Calculated properties

- InGaAl3As5 [Imm2]: PET-OMAD-S (machine-learned potential) lowest optical phonon frequency at Γ (imaginary shown as negative) 48.21 1/cm, linear CTE α_avg (300 K) 3.321 ppm/°C, Gruneisen gamma at 300 K 0.401, constant-pressure heat capacity at 300 K 227.7 J/(mol K), S at 298.15 K 325.8 J/(mol K)
- orthorhombic CePaS3 [Pnma, no. 62]: r2SCAN formation energy relative to the convex hull 9 meV atom⁻¹, cohesive energy (E_coh) 6.00 eV per atom, density of states at the Fermi level 0.51 per eV per atom, γ_band 6.05 mJ/(mol K²), ρ 6.63 g/cm3, E_form (SOC) -2.157 eV per atom
- monoclinic SrCa3Ti4O12 [Pm, no. 6]: r2SCAN lattice vibrational entropy at 50 K 18 J/(mol K), lattice vibrational entropy at 100 K 88 J/(mol K), lattice vibrational entropy at 200 K 252 J/(mol K), lattice vibrational entropy at 298 K 394 J/(mol K), lattice vibrational entropy at 600 K 698 J/(mol K), lattice vibrational entropy at 1000 K 942 J/(mol K)
- Li3Cu2O4 [C2/m]: PBEsol+DMFT Sommerfeld constant 29.943 mJ/(mol K²)
- tetragonal LuPt2Si2 [P4/nmm, no. 129]: r2SCAN heat capacity at 50 K and constant volume 45.0 J/(mol K), heat capacity at 100 K and constant volume 75.0 J/(mol K), heat capacity at 200 K and constant volume 104.0 J/(mol K), heat capacity at 298 K and constant volume 114.0 J/(mol K), heat capacity at 600 K and constant volume 122.0 J/(mol K), heat capacity at 1000 K and constant volume 123.5 J/(mol K)
- tetragonal Hf6ZrTiN2 [P4/mmm, no. 123]: PBEsol+DMFT Sommerfeld constant 23.93 mJ/(mol K²)
- orthorhombic La3Au9Ga2 [Immm, no. 71]: r2SCAN formation energy relative to the convex hull 74 meV atom⁻¹, cohesive energy (E_coh) 4.11 eV per atom, density of states at the Fermi level 0.53 per eV per atom, γ_band 17.5 mJ/(mol K²), ρ 12.8 g/cm3, E_form (SOC) -0.679 eV per atom
- CrRhAu [P4/nmm]: PBEsol+DMFT (remark: not the ground state) Sommerfeld constant 23.166 mJ/(mol K²)
- monoclinic Ca3Cu3Ga [C2/m, no. 12]: r2SCAN formation energy relative to the convex hull 35 meV atom⁻¹, cohesive energy (E_coh) 3.18 eV per atom, density of states at the Fermi level 0.59 per eV per atom, γ_band 9.73 mJ/(mol K²), ρ 4.11 g/cm3
- monoclinic TiH2Te2 [C2/m, no. 12]: r²SCAN+rVV10 formation energy relative to the convex hull 31 meV atom⁻¹, cohesive energy (E_coh) 3.39 eV per atom, density of states at the Fermi level 0.27 per eV per atom, γ_band 3.15 mJ/(mol K²), ρ 4.40 g/cm3, E_form (SOC) -0.466 eV per atom
- triclinic AuSb2F12 [P-1, no. 2]: r²SCAN+rVV10 lattice vibrational entropy at 50 K 56 J/(mol K), lattice vibrational entropy at 100 K 140 J/(mol K), lattice vibrational entropy at 200 K 286 J/(mol K), lattice vibrational entropy at 298 K 399 J/(mol K), lattice vibrational entropy at 600 K 632 J/(mol K), lattice vibrational entropy at 1000 K 816 J/(mol K)
- trigonal MgPtTeO6 [P-31c, no. 163]: r2SCAN lattice vibrational entropy at 50 K 7.2 J/(mol K), lattice vibrational entropy at 100 K 29.7 J/(mol K), lattice vibrational entropy at 200 K 88.2 J/(mol K), lattice vibrational entropy at 298 K 143.1 J/(mol K), lattice vibrational entropy at 600 K 272.7 J/(mol K), lattice vibrational entropy at 1000 K 380.7 J/(mol K)
- chalcopyrite CuGaS2: PET-OMAD-S (machine-learned potential) linear CTE α_avg (300 K) 7.686 ppm/°C, Gruneisen gamma at 300 K 0.939, constant-pressure heat capacity at 300 K 90.40 J/(mol K), S at 298.15 K 119.88 J/(mol K); vs expt.: linear thermal expansion coefficient = 8.83 10⁻⁶/K (295 K, quoted from Yamamoto et al. 1979), heat capacity = 89.2 J/(mol K) (single crystal)
- GaAlSb2 [P-4m2]: r2SCAN S at 298.15 K 140.12 J/(mol K)
- ZnNbF6 [P312]: r2SCAN heat capacity at 50 K and constant volume 36.8 J/(mol K), heat capacity at 100 K and constant volume 88.0 J/(mol K), heat capacity at 200 K and constant volume 144.8 J/(mol K), heat capacity at 298 K and constant volume 169.6 J/(mol K), heat capacity at 600 K and constant volume 190.4 J/(mol K), heat capacity at 1000 K and constant volume 196.0 J/(mol K)
- orthorhombic CaCuSn2 [Cmcm, no. 63]: r2SCAN formation energy relative to the convex hull 19 meV atom⁻¹, cohesive energy (E_coh) 3.52 eV per atom, density of states at the Fermi level 0.27 per eV per atom, γ_band 2.52 mJ/(mol K²), ρ 5.91 g/cm3, E_form (SOC) -0.398 eV per atom
- orthorhombic SrYAgSe3 [Cmcm, no. 63]: PBEsol lowest optical phonon frequency at Γ (imaginary shown as negative) 39.97 1/cm, linear CTE α_avg (300 K) 17.14 ppm/°C, Gruneisen gamma at 300 K 1.585, constant-pressure heat capacity at 300 K 148.50 J/(mol K), S at 298.15 K 249.00 J/(mol K)
- rhombohedral Zn2SbTi3O8 [R-3m, no. 166], (10-10) in-plane biaxial strain of +2%: PBEsol+DMFT Sommerfeld constant 21.77 mJ/(mol K²)
- BaRhPdIn2 [P4/nmm]: r2SCAN formation energy relative to the convex hull 33 meV atom⁻¹, cohesive energy (E_coh) 3.86 eV per atom, density of states at the Fermi level 0.57 per eV per atom, γ_band 6.65 mJ/(mol K²), ρ 7.91 g/cm3
- Fe4Al13: r2SCAN volume change relative to the constituent elements -6.60 %, formation enthalpy -313.3 kJ/mol, energy relative to competing phases -98.4 kJ/mol, E 211.000 GPa, bulk modulus 136.0 GPa, G 85.0 GPa
- orthorhombic Ba2Sn3Ge [Pmm2, no. 25]: r2SCAN formation energy relative to the convex hull 103 meV atom⁻¹, cohesive energy (E_coh) 3.53 eV per atom, density of states at the Fermi level 0.44 per eV per atom, γ_band 6.18 mJ/(mol K²), ρ 5.64 g/cm3, E_form (SOC) -0.578 eV per atom
- orthorhombic Nb2VN3 [Amm2, no. 38]: PBEsol+DMFT Sommerfeld constant 2.214 mJ/(mol K²)
- cubic Fe3RuSi4 [Im-3m, no. 229]: r2SCAN linear CTE α_avg (300 K) 8.481 ppm/°C, Gruneisen gamma at 300 K 2.084, constant-pressure heat capacity at 300 K 173.20 J/(mol K), S at 298.15 K 163.04 J/(mol K)
- orthorhombic Hf4Zr2TiCrN4 [Imm2, no. 44]: PBEsol+DMFT Sommerfeld constant 33.62 mJ/(mol K²)
- tetragonal Sr2ScPd4Ga3 [P-4m2, no. 115]: r2SCAN formation energy relative to the convex hull 35 meV atom⁻¹, cohesive energy (E_coh) 4.02 eV per atom, density of states at the Fermi level 0.61 per eV per atom, γ_band 14.5 mJ/(mol K²), ρ 6.90 g/cm3
- monoclinic AgZnGa6 [C2/m, no. 12]: r2SCAN formation energy relative to the convex hull 103 meV atom⁻¹, cohesive energy (E_coh) 2.58 eV per atom, density of states at the Fermi level 0.31 per eV per atom, γ_band 5.92 mJ/(mol K²), ρ 6.74 g/cm3
- tetragonal CeRh2P2 [P4/nmm, no. 129]: r2SCAN formation energy relative to the convex hull 0.0 meV atom⁻¹, cohesive energy (E_coh) 5.56 eV per atom, density of states at the Fermi level 0.59 per eV per atom, γ_band 6.95 mJ/(mol K²), ρ 8.23 g/cm3
- trigonal Ni2Cu2In5Bi [P3m1, no. 156]: PBEsol+DMFT Sommerfeld constant 9.35 mJ/(mol K²)
- triclinic NbO2 [P-1, no. 2]: r2SCAN lattice vibrational entropy at 50 K 2.7 J/(mol K), lattice vibrational entropy at 100 K 11.7 J/(mol K), lattice vibrational entropy at 200 K 33.9 J/(mol K), lattice vibrational entropy at 298 K 54.0 J/(mol K), lattice vibrational entropy at 600 K 99.0 J/(mol K), lattice vibrational entropy at 1000 K 135.3 J/(mol K); vs expt.: NbO2 (I41/a): standard entropy = 54.52 J/(mol K) (298 K)
- hexagonal Nb2V3Si [P6_3/mmc, no. 194]: r2SCAN formation energy relative to the convex hull 30 meV atom⁻¹, cohesive energy (E_coh) 5.62 eV per atom, density of states at the Fermi level 0.82 per eV per atom, γ_band 11.58 mJ/(mol K²), ρ 6.93 g/cm3
- tetragonal ZnGa2Bi2 [P4/mbm, no. 127]: r2SCAN formation energy relative to the convex hull 177 meV atom⁻¹, cohesive energy (E_coh) 2.19 eV per atom, density of states at the Fermi level 0.47 per eV per atom, γ_band 5.55 mJ/(mol K²), ρ 8.41 g/cm3, E_form (SOC) 0.160 eV per atom
- hexagonal YNi2Zn [P6_3/mmc, no. 194]: r2SCAN formation energy relative to the convex hull 36 meV atom⁻¹, cohesive energy (E_coh) 4.11 eV per atom, density of states at the Fermi level 0.54 per eV per atom, γ_band 5.12 mJ/(mol K²), ρ 6.98 g/cm3